First-principles data

We ran r2SCAN+rVV10 on As8Te3 (space group R-3m) and found that its shear modulus is 26.6 GPa, its Young's modulus is 65.5 GPa, its Poisson ratio is 0.23, its density is 6.06 g/cm³, its hydrostatic bulk modulus is 30.3 GPa and its universal anisotropy index is 3.7.
We ran r2SCAN meta-GGA on InGa7O12 (space group P-1) and found that its strongest infrared line is 566 cm-1, its strongest infrared line's intensity is 2537 km/mol, its total infrared intensity is 12736 km/mol and its highest polar longitudinal frequency is 786 cm-1.
We ran SCAN+rVV10 on Cd5HgS4Se2 (space group P-3m1) (remark: doubtful: it includes the strain energy of another functional's geometry) and found that its formation energy is -0.55 eV/atom.
When CaPd6Ga4 (space group P-6m2) is calculated with r2SCAN meta-GGA, the states at the Fermi level is 0.30 per eV per atom.
When Ga2VO4 (space group Imma) is calculated with HSE06 hybrid DFT, the computed least direct gap is 0.87 eV.
We ran HSE06+D3 on Ga3AlSe2S2 (space group P3m1) (+2.4% strain applied along the [1-100] axis) and found that its mean transverse strain is -0.485 %.
We ran r2SCAN+rVV10 shifted to the HSE06 gap on K3Y2SbTe6 (space group C2/m) and found that its computed onset above band gap is 0.11 eV, its onset of direct absorption at 10 per μm is 2.60 eV, its direct absorption at 589 nm is 0.00 per μm and its efficiency of an ideal solar cell 0.5 μm thick by direct absorption is 10.6 %.
When Li2CdSiSe4 (space group I-4) (-2.4% strain applied along the [100] axis) is calculated with vdW-DF-cx, the lowest optical phonon at the zone centre (negative if imaginary) is 45.00 cm⁻¹.
When MgZnS2 (space group P-4m2) is calculated with r2SCAN+rVV10, the net magnetic moment is 0.00 μB/atom.
We ran r2SCAN meta-GGA on BaCaAu2In2 (space group P-3m1) and found that its elastic constant (C11) is 94.9 GPa, its elastic constant (C12) is 53.2 GPa, its elastic constant (C13) is 29.4 GPa, its elastic constant (C33) is 53.5 GPa, its elastic constant (C44) is 10.4 GPa and its elastic constant (C14) is 1.2 GPa.
When PbTe2(100) surface (space group I4/mcm) (thickness t = 10.3 Å) is calculated with r2SCAN meta-GGA, the mean distance to the nearest neighbour is 2.950 Å, the distance between the film's outermost nuclei is 8.909 Å and the shortest distance between two atoms is 2.776 Å.
When Y10PN (space group P2/m) (+3% biaxial strain parallel to (001), zero out-of-plane strain) is calculated with r2SCAN meta-GGA (remark: without LO-TO splitting), the highest zone-center phonon frequency is 359 cm-1.
When KTl2TaCl8 (space group P-1) is calculated with r2SCAN+rVV10, the formation energy is -1.59 eV/atom.
We ran r2SCAN meta-GGA on Y2Co2GeC (space group Immm) and found that its field gradient Vzz (Ge) is -13.2 ×10²¹ V/m², its field gradient's asymmetry (Ge) is 0.67, its quadrupole coupling size (Ge) is 62.4 MHz, its highest NQR line (Ge) is 10.0 MHz, its field gradient Vzz (C) is -2.61 ×10²¹ V/m² and its field gradient's asymmetry (C) is 0.29.
When La2RhPtGe4 (space group Amm2) is calculated with r2SCAN meta-GGA, the interband ε2 (3 eV) is 11 and the interband ε2 (5 eV) is 9.3.
We ran r2SCAN+U on Ni2O(BO3) (space group Pnma) and found that its distance to the next valence band of its spin is 0.00 eV.
We ran r2SCAN meta-GGA on NbV4Mo3 (space group Pmmm) and found that its bulk modulus is 219 GPa.
We ran r2SCAN meta-GGA on Ti3Nb13 (space group Amm2) and found that its reflectance (450 nm) is 55 %, its reflectance (550 nm) is 52 %, its reflectance (633 nm) is 55 % and its reflectance (650 nm) is 58 %.
When Cr3Ru(110) surface (space group P4/mmm) (thickness t = 8.0 Å) is calculated with r2SCAN meta-GGA (remark: doubtful), the net magnetic moment is 0.52 μB/atom.
When Tl2C2O4(001) surface (space group Pbam) is calculated with r2SCAN+rVV10, the surface energy is 0.30 J/m2.
Measurements on unstrained La2Zr2O7 (Fd-3m) find a volume of 14.35 Å³/atom (diffraction). When La2Zr2O7 (space group C2/m) (-3% biaxial strain parallel to (001)) is calculated with r2SCAN meta-GGA, the volume is 17.8 Å³/atom.
We ran r2SCAN meta-GGA on Sb3O7F(100) surface (space group Cmmm) (2 O termination above Sb3O3F) and found that its outer atoms move out from slab middle (O) is 0.04 Å.
When H in an interstitial position in Li2O2 (space group C2/m) (μ_i fixed by the host's decomposition phases) is calculated with r2SCAN with HSE06 band edges (remark: further charges may be stable), the formation energy with Fermi level in mid gap is 0.65 eV.
We ran r2SCAN+U+rVV10 shifted to the HSE06 gap on KCa2MnCl8 (space group P2/m) and found that its computed onset above band gap is 0.09 eV, its onset of direct absorption at 10 per μm is 3.04 eV, its direct absorption at 589 nm is 0.00 per μm and its efficiency of an ideal solar cell 0.5 μm thick by direct absorption is 16.7 %.